Calculated properties

compound, space group, case, theory, remark, result, experimental value
Mg2Pd5P2, P4/mmm, -, DFT (r2SCAN), -, energy of formation -0.68 eV per atom, -
O12Y4Zr3, "P-1, No. 2", -, DFT (r2SCAN), -, distance to the next valence band 0.01 eV, -
F6MoSr, "R-3, No. 148", -, PET-OMat-S (machine-learned potential), -, lowest optical phonon at the zone centre (negative if imaginary) 32.02 cm⁻¹, -
CeCs4La3S8, "R-3m, No. 166", -, r²SCAN+rVV10, -, distance to the next valence band of its spin 1.99 eV; distance to the valence top of the other spin 2.00 eV, -
Ca3OsN3, P63/m, -, DFT (r2SCAN), -, resistivity times mean free path along worst axis 146 ×10⁻¹⁶ Ω m², -
clinopyroxene MgGeO3, C2/c, -, DFT (r2SCAN), -, shear modulus 74.1 GPa; Young's modulus 186 GPa; Poisson ratio 0.26; density 4.43 g/cm³; hydrostatic bulk modulus 124 GPa; universal anisotropy index 0.46, "bulk modulus = 131 GPa (high-clinoenstatite, elastic wave velocity); MgGeO3 (ilmenite, R-3): density = 4.97 g/cm³"
LaZrF7, P21, -, DFT (r2SCAN), -, elastic constant (C11) 76.2 GPa; elastic constant (C12) 46.7 GPa; elastic constant (C13) 24.6 GPa; elastic constant (C22) 49.9 GPa; elastic constant (C23) 15.3 GPa; elastic constant (C33) 109 GPa, -
InPt9Sb2, "P4/mmm, No. 123", -, DFT (r2SCAN), -, "electrons per atom (filled shells, Pt 5d) 9.1; band centre from the Fermi level (filled shells, Pt 5d) -3.66 eV; electrons per atom (filled shells, In 5s) 1.2; band centre from the Fermi level (filled shells, In 5s) -6.95 eV; electrons per atom (filled shells, In 5p) 2.0; band centre from the Fermi level (filled shells, In 5p) -5.20 eV", -
Be2MgS3, "Cc, No. 9", "Be_{i}, in the growth that favours it most", r²SCAN with HSE06 band edges, -, formation energy with Fermi level at valence band top (charge +2) -2.58 eV; formation energy with Fermi level at valence band top (charge 0) 4.06 eV; formation energy with Fermi level at valence band top (charge -1) 7.77 eV; formation energy with Fermi level at valence band top (charge -2) 11.86 eV, -
BaSc2Se6Sr, "Cm, No. 8", -, MACE-MPA-0+D3(BJ) (machine-learned potential), -, shear modulus (Hill average) 17.34 GPa; Young's modulus (Hill average) 45.04 GPa; Poisson's ratio (Hill average) 0.298; longitudinal speed of sound in a polycrystal 3.598 km/s; transverse speed of sound in a polycrystal 1.929 km/s; elastic Debye temperature 210.9 K, -
NbS4Sn, "C2/m, No. 12", -, PET-MAD-S 1.6 (machine-learned potential), doubtful: it includes the strain energy of another functional's geometry, energy of formation -0.81 eV per atom, -
LaRb3Sc2Te6, "C2/m, No. 12", -, r²SCAN+rVV10, -, "electrons per atom (filled shells, Rb 4p) 6.0; band centre from the valence band top (filled shells, Rb 4p) -11.30 eV; electrons per atom (filled shells, La 5d) 1.8; electrons per atom (filled shells, La 4f) 0.2; band centre from the valence band top (filled shells, La 4f) -1.02 eV; electrons per atom (filled shells, Sc 3d) 1.6", -
CdAs2 (cadmium diarsenide), "I4122, No. 98", -, r²SCAN+rVV10 and r²SCAN, -, elastic constant (C11) 54.4 GPa; elastic constant (C12) 42.4 GPa; elastic constant (C13) 37.4 GPa; elastic constant (C33) 96.4 GPa; elastic constant (C44) 35.1 GPa; elastic constant (C66) 35.7 GPa, -
O6RhSbSr, "P312, No. 149", -, DFT (r2SCAN), -, electron mass (in the ab plane) 22 m_e, -
Cs3O8PuY3, "R-3m, No. 166", -, DFT (r2SCAN), -, effective density of valence states at 300 K 3.3e+20 per cm³; distance to the next valence band of its spin 0.01 eV; distance to the valence top of the other spin 1.74 eV, -
NiSi (nickel monosilicide), "Pmmn, No. 59", -, DFT (r2SCAN), -, reflectance (450 nm) 47 %; reflectance (550 nm) 50 %; reflectance (633 nm) 54 %; reflectance (650 nm) 54 %, -
BaIr2, "P6/mmm, No. 191", -, DFT (r2SCAN), -, reflectance (450 nm) 45 %; reflectance (550 nm) 47 %; reflectance (633 nm) 43 %; reflectance (650 nm) 42 %, -
L21 GeRu2Ti, -, hole-type charge carriers, r²SCAN with spin–orbit coupling, "The undoped crystal's own electrons and holes change the coefficient by 10 μV/K or more up to 10¹⁹ per cm³ at 300 K, up to 10¹⁹ at 600 K and up to 10²⁰ at 900 K, and the second set's often at heavier doping and lower temperature too. Those values hang on the gap, and on giving electrons and holes the same relaxation time. HSE06 gives these bands a gap of 0.69 eV", Seebeck coefficient at 300 K (doping 1e+18 per cm³) 107 μV/K; Seebeck coefficient at 300 K (doping 1e+19 per cm³) 168 μV/K; Seebeck coefficient at 300 K (doping 1e+20 per cm³) 64 μV/K, -
Cs2HgBr4 (dicesium mercury tetrabromide), "Pnma, No. 62", -, r²SCAN+rVV10, -, distance to the next valence band 0.00 eV, -
NiPdZn2, "P4/mmm, No. 123", -, DFT (r2SCAN), -, shear modulus 64.0 GPa; Young's modulus 170 GPa; Poisson ratio 0.33; density 9.57 g/cm³; hydrostatic bulk modulus 164 GPa; universal anisotropy index 1.6, -
CdTe (cadmium(II) telluride), "P6422, No. 181", "Cd_{Te}, in the growth that favours it most", r²SCAN+rVV10 with HSE06 band edges, "further charges may be stable; From another starting structure this defect rearranged the whole cell, so a lower form exists, its energies are upper limits, and its levels may be wrong", formation energy with Fermi level at valence band top (charge +2) 0.23 eV; formation energy with Fermi level at valence band top (charge +1) 0.95 eV; formation energy with Fermi level at valence band top (charge 0) 1.56 eV; formation energy with Fermi level at valence band top (charge -1) 2.87 eV; formation energy with Fermi level at valence band top (charge -2) 3.92 eV, -
"amorphous hafnium oxide–largely disordered AuTl interface, with 2 interfacial O atoms per nm²", -, -, DFT (r2SCAN), a learned potential made the glass; this method failed its lab check, effective work function 4.800 eV, -
omeiite (As2Os), "Pnnm, No. 58", -, DFT (r2SCAN), -, volume 17.1 Å³ per atom, "volume = 16.66 Å³/atom (298 K, diffraction)"
Nb2S4Ti, "Pmma, No. 51", -, r²SCAN+rVV10, -, volume 17.4 Å³ per atom, -
Ag2Au8Sb, "P4/mmm, No. 123", -, DFT (r2SCAN), -, mean Bader charge (Ag) 0.30 e; mean Bader charge (Au) -0.15 e; mean Bader charge (Sb) 0.64 e, -
calcium oxide (100) on top of yttrium platinum antimonide (100), -, -, r²SCAN+rVV10, -, work of separation 0.69 J/m²; shortest distance across 2.21 Å; interface dipole -1.39 eV, -
GaAs, P42/mnm, -, r²SCAN+rVV10, -, "band centre from the valence band top (filled shells, As 4p) -3.03 eV", -
(110) As8BiGa32P23 surface, "P-42m, No. 111", -, DFT (r2SCAN), -, surface energy 0.80 J/m², -
MgAl2S4 on HfSeS, -, -, r²SCAN+rVV10, -, binding energy 12.9 meV/Å²; spacing 3.44 Å; interface dipole -0.0703 eV, -
F9NaRb3Zn2, "P-3m1, No. 164", -, DFT (r2SCAN), -, magnetisation 0.054 T; spin polarisation at Fermi level -100 %, -
Cu4STe3, "Pmn21, No. 31", -, DFT (r2SCAN), -, resistivity times mean free path along worst axis 18.3 ×10⁻¹⁶ Ω m², -
C2H2N8O3Pb, C2/c, -, r²SCAN and r²SCAN+rVV10, -, highest polar longitudinal frequency 3542 cm-1, -